Formula	Symmetry	Case	Method	Remark	Result	experiment
YCaPS	P4/mmm, No. 123	-	DFT-r2SCAN	-	volumetric mass density 3.46 g cm⁻³; energy relative to the most stable decomposition products 52 meV atom⁻¹; atomisation energy per atom 5.25 eV per atom	-
Rb2ScInO4 (rubidium scandium indium oxide)	I-4, No. 82	-	DFT-r2SCAN	-	volumetric mass density 4.25 g cm⁻³; energy relative to the most stable decomposition products 43 meV atom⁻¹; atomisation energy per atom 4.70 eV per atom	-
rhombohedral lithium niobate	R3c, No. 161	-	GLLB-SC	-	calculated band gap Eg 6.03 eV	band gap = 4.09 eV (UV absorption edge)
Dy-Hf-Zr compound DyHf2Zr	Pmm2, No. 25	strained +4.5% in shear between [010] and [100]	DFT-PBEsol	-	total magnetic moment per atom 1.19 Bohr magnetons per atom	-
Ca2ScOsO6	P21/c	-	DFT-r2SCAN	-	volumetric mass density 5.73 g cm⁻³; atomisation energy per atom 6.12 eV per atom	-
TiNbB2 (titanium niobium boride)	Amm2, No. 38	-	DFT-r2SCAN	-	total magnetic moment per atom 0.00 Bohr magnetons per atom	-
TlBO3	R-3c	gap: HSE06	the Bethe-Salpeter equation (on r2SCAN's bands, from HSE06's gap)	-	energy of the lowest optically active exciton (with Eg from HSE06) 2.85 eV	-
Al2Ga3SiSb4	C2, No. 5	-	PBEsol, quasi-harmonic to first order	-	average linear thermal expansion coefficient at 300 K (PBEsol) 5.0 ×10⁻⁶ K⁻¹; mean linear CTE (300–1000 K, PBEsol) 5.7 ×10⁻⁶ K⁻¹; thermodynamic Gruneisen parameter γth from PBEsol at T = 300 K 0.57; PBEsol temperature derivative of pressure at constant volume at 300 K 0.81 MPa/K	-
Rb2PtBr4 (rubidium platinum bromide)	P4/mmm, No. 123	-	the study of doping limits (r2SCAN+rVV10, against HSE06's band edges)	-	lowest Fermi level attainable by p-type doping, referenced to the VBM 0.55 eV; n-type doping limit (E_CBM − EF) 0.96 eV; lower of the n-type and p-type doping limits 0.55 eV	-
Zr-Ag compound Zr2Ag	I4/mmm, No. 139	-	DFT-PBEsol	-	lowest zone-centre optic mode frequency (negative when imaginary) 119.5 cm⁻¹; 300 K lattice-scattering resistivity in the basal plane 29.70 μΩ-cm; phonon contribution to the c-axis resistivity at 300 K 21.88 μΩ-cm; EPC constant λ 0.408; electronic mean free path ℓ at 300 K 6.253 nm	-
Tl2PbGeTe2	R3m, No. 160	2D sheet, number of layers: 1	PBE+D3(BJ)	-	cleaving energy 0.38 J m-2	-
EuCO3	P21/m	-	DFT-r2SCAN	the magnetic order is undecided	total magnetic moment per atom 1.40 Bohr magnetons per atom	-